Calculated properties

We ran DFT-r2SCAN on YAgO₂ (#62) and found that its hole effective mass along a is 0.77 m_0, its mh* (∥ c) is 1.2 m_0 and its hole effective mass along the b axis is 6.8 m_0.
We ran DFT-r2SCAN on Y₃Mg₂Cu₇ (#166) and found that its average imaginary part of the interband relative permittivity (800–2500 nm) is 43.
When KNaLiAu₃P₂ (#160) is calculated with SOGGA11-X (remark: doubtful), the optical reflectance for 589 nm light is 31.68 % and the extinction coefficient at 589 nm is 0.002.
When NaCl-type indium monophosphide (biaxially strained by -0.5% in the (001) plane) is calculated with DFT-r2SCAN, the mean atomic volume is 20.6 Å³ per atom. In experiments on unstrained InP (F-43m), the volume is 25.03 Å³/atom (diffraction).
When a (0 0 1) slab of ordered Cd₀.₅Zn₀.₅S (#115) (a half-occupied layer of Zn termination above S) is calculated with DFT-r2SCAN, the surface energy per unit area is 0.66 J/m2.
When electron carriers in B2 ScIr is calculated with HSE06 + SOC, the thermopower S with 1e+18 carriers/cm³ at 900 K is 24 μV K⁻¹, the thermopower S with 1e+19 carriers/cm³ at 900 K is 23 μV K⁻¹, the thermopower S with 1e+20 carriers/cm³ at 900 K is 16 μV K⁻¹ and the thermopower S with 1e+21 carriers/cm³ at 900 K is -67 μV K⁻¹.
We ran r2SCAN+U on VO (Pmmn) and found that its shortest V–O distance is 2.15 Å.
We ran DFT-PBEsol on Cs2NaAuO (P4/mmm) and found that its mean atomic volume is 30.7 Å³ per atom.
When WCr₄Pt (#216) is calculated with DFT-r2SCAN, the CIE 1976 lightness is 84, the a* coordinate in CIELAB color space is 0.00, the color parameter b* is 1 and the C* (CIELAB color) is 1.
When TlBi₇O₈Cl₈ (#99) is calculated with HSE06+D3, the net magnetization is 0.00 μ_B/atom.
When BaAg₂Se₂ (#139) (in the BaAg₂S₂ lattice) is calculated with DFT-r2SCAN, the nearest-neighbor distance averaged over all atoms is 2.830 Å and the mean bond length between the Se site and its 4 nearest neighbours is 2.709 Å.
We ran DFT-PBEsol on V5Co (Cmmm) and found that its mean atomic volume is 12.3 Å³ per atom.
We ran DFT-PBEsol on B₇NP₆ (#146) and found that its lowest Γ-point phonon frequency excluding acoustic modes (imaginary reported as negative) is 300.4 1/cm, its mean clamped-ion dielectric constant is 9.266, its long-wavelength index of refraction (isotropic average) is 3.044 and its ne − no is 0.013.
We ran DFT-r2SCAN on La₃Rh₂Pt₂Ge₄ (#71) and found that its Pt 5d orbital occupancy per atom is 8.9, its Pt 5d-band center vs. EF (occupied states) is -3.58 eV, its Ge 4s orbital occupancy per atom is 1.3, its Ge 4s-band center vs. EF (occupied states) is -9.10 eV, its Ge 4p orbital occupancy per atom is 2.8 and its Ge 4p-band center vs. EF (occupied states) is -3.18 eV.
We ran DFT-PBEsol on a film with its surfaces parallel to the (0001) planes of Sc₄Ir₂Si (thickness ≈ 15 Å, indices referred to the ordered cell, Y substituted for the outermost Sc) and found that its nearest-neighbor distance averaged over all atoms is 2.738 Å, its vertical distance between the top and bottom atoms is 13.30 Å and its nearest-neighbor distance between a substituted site and the rest of the film is 2.904 Å.
We ran DFT-r2SCAN on the (021) surface of Eu2SiN3 (Cmce) (ending in EuN over EuN) and found that its E_vac − EF is 2.39 eV.
We ran DFT-r2SCAN on W2CuAl (Pmmm) (on the lattice of Ti2CuAl) and found that its electronic DOS in a window of about ±0.2 eV centered on the Fermi energy is 0.622 states/eV per atom, its Fermi velocity averaged over the Fermi surface is 4.496 10⁵ m/s, its Drude ħω_p (rms average over x, y and z) is 5.543 eV and its direction-averaged ρλ is 9.344 10⁻¹⁶ Ω m².
We ran DFT-HSE06 on an In_Ti center in Hf₂TiSiC₄ (#156) (1 of 4 replaced) and found that its calculated largest spacing between adjacent energy levels near the Fermi level is 1.123 eV, its calculated energy gap between occupied and unoccupied states is 0.000 eV, its net magnetic moment of the simulation cell (spin only) is 1 Bohr magnetons and its max. atomic spin moment ms is 0.163 Bohr magnetons.
When TlCu₂SeS₂ (#9) is calculated with DFT-r2SCAN, the N(EF) with SOC is 0.47 per eV per atom.
When Fr₅ClF₄ (#12) is calculated with r2SCAN + SOC, the energy separation of the spin-split valence bands is 0.00 meV, the spin-splitting coefficient αVB is 0.00 eV Å, the spin-splitting energy ΔE (CB) is 0.00 meV and the k-linear conduction-band spin-splitting coefficient is 0.00 eV Å.
We ran r2SCAN+U on FeSbO4 (I41md) and found that its enthalpy of formation is -1.69 eV atom⁻¹.
When a Znᵢ center in hexagonal zinc monoselenide (defect formation energy minimized over growth conditions) is calculated with r2SCAN with HSE06 band edges (remark: further charges may be stable), the charge-state +2 formation energy (EF at the VB maximum) is -0.38 eV, the charge-state +1 formation energy (EF at the VB maximum) is 1.01 eV and the charge-state 0 formation energy (EF at the VB maximum) is 2.78 eV.
When electron carriers in orthorhombic calcium dichloride (#58) is calculated with HSE06 + SOC, the thermopower S with 1e+18 carriers/cm³ at 300 K is -485 μV K⁻¹, the thermopower S with 1e+19 carriers/cm³ at 300 K is -291 μV K⁻¹, the thermopower S with 1e+20 carriers/cm³ at 300 K is -128 μV K⁻¹ and the thermopower S with 1e+21 carriers/cm³ at 300 K is -56 μV K⁻¹.
When A15 Ti3Hg (Pm-3n) is calculated with DFT-PBEsol, the lowest Γ-point phonon frequency excluding acoustic modes (imaginary reported as negative) is 93.38 1/cm.
When GdFe3O6 (Pnma) is calculated with DFT-r2SCAN, the mean atomic volume is 11.0 Å³ per atom.
We ran r2SCAN+rVV10 on Fe₃Co₂Ir (#164) and found that its maximum on-site magnetic moment is 3.19 Bohr magnetons, its magnetization is 2.23 T, its Fermi-level spin polarization magnitude is 49 % and its E(lowest non-FM order) − E(FM) is 121.3 meV per magnetic atom.
We ran r2SCAN + SOC on RhAsO4 (I41md) (remark: The undoped crystal's own electrons and holes change the coefficient by 10 μV/K or more up to 10¹⁹ per cm³ at 300 K, up to 10²⁰ at 600 K and up to 10²¹ at 900 K, and the second set's often at heavier doping and lower temperature too. Those values, of which some even have their sign reversed, hang on the gap, and on giving electrons and holes the same relaxation time. r2SCAN usually makes a gap too narrow. HSE06 gives these bands a gap of 1.50 eV) and found that its ratio of electrical conductivity to relaxation time at 300 K without doping is 0.022 ×10¹⁸ per Ω m s, its ratio of electrical conductivity to relaxation time at 600 K without doping is 0.78 ×10¹⁸ per Ω m s and its ratio of electrical conductivity to relaxation time at 900 K without doping is 3.1 ×10¹⁸ per Ω m s.
When barium hexagallate (BaGa₁₂O₁₉) (#186) is calculated with DFT-r2SCAN, the ordinary refractive index is 1.991 and the index of refraction for c-polarized light is 1.969.
When Sr₂Pt₃Zn₄Al (#115) is calculated with DFT-r2SCAN, the calculated density is 8.91 g/cm³.
When AgTe₅ (#8) is calculated with r2SCAN+rVV10, the CIE 1976 lightness is 77, the a* coordinate in CIELAB color space is -1, the color parameter b* is -3 and the C* (CIELAB color) is 3.
We ran r2SCAN+rVV10 shifted to the HSE06 gap on KMgIrCl6 (P-31c) and found that its n(E ⊥ c) at 589 nm is 1.83 and its nc(589 nm) is 1.80.
When C on Si's site next to interstitial Cu in α-quartz SiO2 (P3221) is calculated with PBE0 (remark: C_Si–Cu_i(-2) can rearrange into a lower defect; the host may rearrange around C_Si–Cu_i(-2); some electrons of C_Si–Cu_i(-2) may be the host's own; C_Si–Cu_i(-3) can rearrange into a lower defect; the host may rearrange around C_Si–Cu_i(-3); some electrons of C_Si–Cu_i(-3) may be the host's own; C_Si–Cu_i(-3) may not be converged; C_Si–Cu_i can rearrange into a lower defect), the (-2/-3) CTL above the VBM is 8.10 eV.